Calculated properties

compound; space group; system; functional; remark; result; experimental value
MnCu8; I4/mmm; -; HSEsol; not the ground state; "DOS within ~0.2 eV of EF 0.252 states/eV per atom; spin polarization ratio near the Fermi energy -7.43 %; highest spin moment of any atom 4.321 Bohr magnetons"; -
C14H16N2S2; P2_1/c; -; r2SCAN + spin-orbit coupling; -; "spin-splitting energy ΔE (VB) 0.00 meV; valence-band spin-splitting coefficient α 0.00 eV Å; conduction-band spin splitting 0.00 meV; conduction-band spin-splitting coefficient α 0.00 eV Å"; -
Ta2W3Si10; C2/m; -; DFT (r2SCAN); -; volume per atom 14 Å3/atom; -
Ba2GaAl4Si3; P-4m2; -; DFT (r2SCAN); -; "elastic stiffness C11 87.1 GPa; elastic stiffness C12 51.2 GPa; elastic stiffness C13 38.9 GPa; elastic stiffness C33 112 GPa; elastic stiffness C44 50.3 GPa; elastic stiffness C66 33.7 GPa"; -
Ti3Cu2Ga4; C2/m; -; DFT (r2SCAN); -; formation energy from the elements -0.4 eV/atom; -
non-crystalline C56B44 (density 2.977 g/cm³); -; -; r2SCAN+rVV10; a learned potential made the glass; "Young's modulus (Y) 536.172 GPa; mean coordination number 4.390; average bond length d_avg 1.611 Å; ΔE_form 0.474 eV/atom; P 22.243 GPa"; -
VCoSi; P21/m; -; DFT (r2SCAN); -; "minimum Co–Si interatomic distance 2.23 Å; minimum V–Si interatomic distance 2.48 Å"; -
Ta3NbPt; Cm; -; DFT (PBEsol); -; volume per atom 17 Å3/atom; -
NaGdCoWO6; P2_1; -; r2SCAN+U; -; bulk modulus B 143 GPa; -
trigonal Se; P3_121; -; rev-vdW-DF2; without LO-TO splitting; maximum zone-center phonon frequency (no LO-TO splitting) 197 cm^-1; highest zone-centre phonon = 236 cm⁻¹ (chain-structured selenium, powder, Raman spectroscopy)
Ca8PdAu2; C2/m; -; DFT (r2SCAN); -; "plasma frequency ωp 2.40 eV; Fermi-surface rms average of vF 3.49 ×10⁵ m/s; interconnect figure of merit ρλ 31.8 ×10⁻¹⁶ Ω m²; minimum plasma frequency 2.15 eV; maximum plasma frequency 2.56 eV; product of resistivity and electron mean free path along the most favourable axis 29.2 ×10⁻¹⁶ Ω m²"; -
Rb2MnSiS4; Fddd; -; r2SCAN+rVV10; -; "band gap pressure coefficient -63.8 meV/GPa; calculated band gap volume deformation potential 1.19 eV; volume dependence of the magnetic moment, ∂ln m/∂ln V 0.00; bulk modulus 18.7 GPa"; -
YCuSi; P4/nmm; at 3 GPa; DFT (r2SCAN); -; "lattice parameter a 4.047 Å; c-axis lattice parameter 6.529 Å; volumetric mass density 5.608 g/cm^3; mean distance to the closest neighbouring atom 2.618 Å; shortest Si nearest-neighbour distance 2.478 Å; maximum first-shell bond length around silicon 2.478 Å"; -
ZnNiSi2O6; C2/c; -; r2SCAN+U; -; bulk modulus B 109 GPa; -
Rb2LiBO3; C2; -; r2SCAN shifted to the HSE06 gap; -; "lowest photon energy with direct absorption coefficient α_dir ≥ 1 μm⁻¹ 6.19 eV; calculated absorption edge offset above Eg 0.95 eV; lowest photon energy with direct absorption coefficient α_dir ≥ 10 μm⁻¹ 7.37 eV; direct absorption coefficient at 589 nm 0.00 per μm; theoretical maximum power conversion efficiency of a 0.5 μm thick solar cell from direct absorption 0.0 %"; -
La5Ga2Te2; Cmce; -; r2SCAN+rVV10; -; "mean Bader effective charge QB of La 1.24 e; mean Bader effective charge QB of Ga -1.66 e; mean Bader effective charge QB of Te -1.43 e"; -
Sc8RuAg2; C2/m; -; DFT (r2SCAN); -; "main component Vzz of the EFG tensor at Ru -8.99 ×10²¹ V/m²; quadrupole asymmetry parameter for ruthenium 0.40; magnitude of the Ru quadrupole coupling constant 100 MHz; maximum ruthenium nuclear quadrupole resonance (NQR) frequency 29.1 MHz; main component Vzz of the EFG tensor at Ag -8.23 ×10²¹ V/m²; quadrupole asymmetry parameter for silver 0.28"; -
MoCrIr6; P4/mmm; -; DFT (r2SCAN); -; "magnitude of the Cr quadrupole coupling constant 0.982 MHz; maximum chromium nuclear quadrupole resonance (NQR) frequency 0.491 MHz"; -
C18H6Br2N2O2; P2_1/c; -; r2SCAN+rVV10; -; "mean Bader effective charge QB of C 0.23 e; mean Bader effective charge QB of H 0.12 e; mean Bader effective charge QB of O -1.16 e; mean Bader effective charge QB of N -1.25 e; mean Bader effective charge QB of Br -0.06 e"; -
ordered Hg0.25Zn0.75S; P-43m; -; DFT (r2SCAN); -; "mean vibrational wavenumber of the Hg sublattice 63 cm^-1; mean vibrational wavenumber of the Zn sublattice 145 cm^-1; mean vibrational wavenumber of the S sublattice 266 cm^-1"; -
NaAu5Zn; I-4m2; on the lattice of SrAu5Zn; BLYP; doubtful: the k-mesh, or the interpolation on it, may be too coarse; DOS within ~0.2 eV of EF 0.295 states/eV per atom; -
LiMg2In3; Cmmm; -; DFT (r2SCAN); -; "occupation n_5s per In atom 1.4; centre of gravity of the occupied In 5s states with respect to the Fermi energy -5.40 eV; occupation n_5p per In atom 2.7; centre of gravity of the occupied In 5p states with respect to the Fermi energy -2.83 eV"; -
BaAlSiH; P3m1; -; DFT (r2SCAN); -; "average QTAIM atomic volume of Ba 26.8 Å3; average QTAIM atomic volume of Al 9.2 Å3; average QTAIM atomic volume of Si 39.0 Å3; average QTAIM atomic volume of H 9.8 Å3"; -
AlVO4; P-1; -; Boltzmann equation in r2SCAN; -; "off-diagonal share of the lattice thermal conductivity at 600 K from r2SCAN Boltzmann transport 24.31 %; ratio of κL in the most conductive direction to that in the least conductive at 600 K (Boltzmann transport, r²SCAN) 1.30; worst-direction phonon thermal conductivity kph at 600 K (Boltzmann transport, r2SCAN) 3.58 W m⁻¹ K⁻¹; mean phonon Γ/ω at 600 K (r2SCAN BTE) 3.05 %; r2SCAN direction-averaged lattice thermal conductivity κL at 600 K 4.13 W m⁻¹ K⁻¹"; -